Within hybrid DFT (HSE06), MgTiCuIn (P4mm) (remark: without LO-TO splitting) is found to have a highest Γ-point phonon frequency of 229 cm-1.

Within r2SCAN+U+rVV10, Tl₂MnBr₄Cl₂ (I4/mmm, No. 139) (remark: has imaginary modes; without LO-TO splitting) is found to have a highest Γ-point phonon frequency of 358 cm-1.

Within PET-OMat-S (machine-learned potential), Ta₅Ru (C2/m, No. 12) (remark: without LO-TO splitting) is found to have a highest Γ-point phonon frequency of 193 cm-1.

MgCu₂Se₂ (P3̄m1, No. 164) was studied in DFT (PBEsol) (remark: without LO-TO splitting), where its highest Γ-point phonon frequency equals 239 cm-1.

ordered CdSe₀.₆Te₀.₄ (Imm2, No. 44) ((010) plane strained biaxially by -0.8%) was studied in bond-order (force field) (remark: without LO-TO splitting), where its highest Γ-point phonon frequency equals 225 cm-1.

InGa₅N₆ (P3m1, No. 156) was studied in DFT (PBEsol) (remark: without LO-TO splitting), where its highest Γ-point phonon frequency equals 721 cm-1.

Within DFT (PBEsol), ScGa₂AlN₄ (I4̄, No. 82) (remark: without LO-TO splitting) is found to have a highest Γ-point phonon frequency of 660 cm-1.

Within GAM, NaGeCl₃ (R3c, No. 161) ((0001) plane strained biaxially by +0.75%) (remark: without LO-TO splitting) is found to have a highest Γ-point phonon frequency of 280 cm-1.

GeSi3 (P-4m2) was studied in DFT (r2SCAN) (remark: without LO-TO splitting), where its highest Γ-point phonon frequency equals 495 cm-1. Experiment gives Si0.75Ge0.25 (diamond-type random alloy, Fd-3m) a highest zone-centre phonon of 502 cm⁻¹ (film, 300 K, Raman scattering).

Within SCAN, anti-ReO3 tricopper nitride (remark: without LO-TO splitting) is found to have a highest Γ-point phonon frequency of 678 cm-1. Experimentally, Cu3N (cubic anti-ReO3, Pm-3m) has a highest zone-centre phonon of 629.1 cm⁻¹ (film, FTIR reflectivity and transmissivity).

CoCu₂Ag₂ (P3m1, No. 156) (at a pressure of 16 GPa) was studied in DFT (PBEsol) (remark: without LO-TO splitting), where its highest Γ-point phonon frequency equals 306 cm-1.

CsErZnTe₃ (Cmcm, No. 63) was studied in r2SCAN+rVV10 (remark: without LO-TO splitting), where its highest Γ-point phonon frequency equals 191 cm-1.

Within MACE-MPA-0 (machine-learned potential), Zr₄C₅ (I4/m, No. 87) (remark: without LO-TO splitting) is found to have a highest Γ-point phonon frequency of 557 cm-1.

Rb₃FeO₃ (C2/m, No. 12) was studied in r2SCAN+U (remark: without LO-TO splitting), where its highest Γ-point phonon frequency equals 633 cm-1.

CsCl-type caesium bromide (Pm3̄m, No. 221) was studied in AM05 (remark: without LO-TO splitting), where its highest Γ-point phonon frequency equals 55 cm-1. In the lab, it shows a highest zone-centre phonon of 76.39 cm⁻¹ (measured phonon dispersion).

Sr₃Mn₂TaO₉ (P3̄m1, No. 164) was studied in r2SCAN+U (remark: has imaginary modes; without LO-TO splitting), where its highest Γ-point phonon frequency equals 869 cm-1.

cubic scandium(III) nitride (+4.5% uniaxial deformation along [111]) was studied in DFT (r2SCAN) (remark: without LO-TO splitting), where its highest Γ-point phonon frequency equals 268 cm-1. In experiments on ScN (Fm-3m), the highest zone-centre phonon is 340.7 cm⁻¹ (film, spectroscopic ellipsometry).

Within DFT (LDA), CsSrH3 (Pm-3m) (remark: without LO-TO splitting) is found to have a highest Γ-point phonon frequency of 1130 cm-1.

Rh₂PtAl (P4/mmm, No. 123) was studied in hybrid DFT (HSE06) (remark: without LO-TO splitting), where its highest Γ-point phonon frequency equals 256 cm-1.

HfTiN₂S (I4mm, No. 107) was studied in DFT (LDA) (remark: without LO-TO splitting), where its highest Γ-point phonon frequency equals 686 cm-1.

Within DFT (r2SCAN), Cs₂Sb₃O(PO₄)₃ (P1̄, No. 2) (remark: without LO-TO splitting) is found to have a highest Γ-point phonon frequency of 1159 cm-1.

C₂H₆Zn (P2₁/c, No. 14) (at a pressure of 0.5 GPa) was studied in PET-OMat-S+D3(BJ) (machine-learned potential) (remark: without LO-TO splitting), where its highest Γ-point phonon frequency equals 3067 cm-1.

Within DFT (r2SCAN), Mg₄Nb₂O₉ (P6₃/m, No. 176) (remark: without LO-TO splitting) is found to have a highest Γ-point phonon frequency of 830 cm-1.

Within DFT (r2SCAN), huntite-type holmium aluminium borate (remark: without LO-TO splitting) is found to have a highest Γ-point phonon frequency of 1349 cm-1.

Within r2SCAN+U, NiCoF₄ (Cmmm, No. 65) (remark: without LO-TO splitting) is found to have a highest Γ-point phonon frequency of 526 cm-1.

ordered ScSe₀.₅Te₀.₅ (R3̄m, No. 166) was studied in DFT (PBEsol) (remark: without LO-TO splitting), where its highest Γ-point phonon frequency equals 257 cm-1.

VNbWC₃ (I4mm, No. 107) (+1% uniaxial deformation along [100]) was studied in DFT (r2SCAN) (remark: without LO-TO splitting), where its highest Γ-point phonon frequency equals 754 cm-1.

Sn₃GeO₅ (P2₁, No. 4) was studied in DFT (r2SCAN) (remark: without LO-TO splitting), where its highest Γ-point phonon frequency equals 757 cm-1.

Within DFT (r2SCAN), LuAuTe₂ (R3̄m, No. 166) (remark: without LO-TO splitting) is found to have a highest Γ-point phonon frequency of 204 cm-1.

Within hybrid DFT (HSE06), TiNi₂Al (P4/mmm, No. 123) (remark: without LO-TO splitting) is found to have a highest Γ-point phonon frequency of 343 cm-1.

Ca₅Au₄Al (P4/mmm, No. 123) was studied in SevenNet-0 (machine-learned potential) (remark: without LO-TO splitting), where its highest Γ-point phonon frequency equals 185 cm-1.

kesterite-type CZGeSe was studied in DFT (r2SCAN) (remark: without LO-TO splitting), where its highest Γ-point phonon frequency equals 256 cm-1.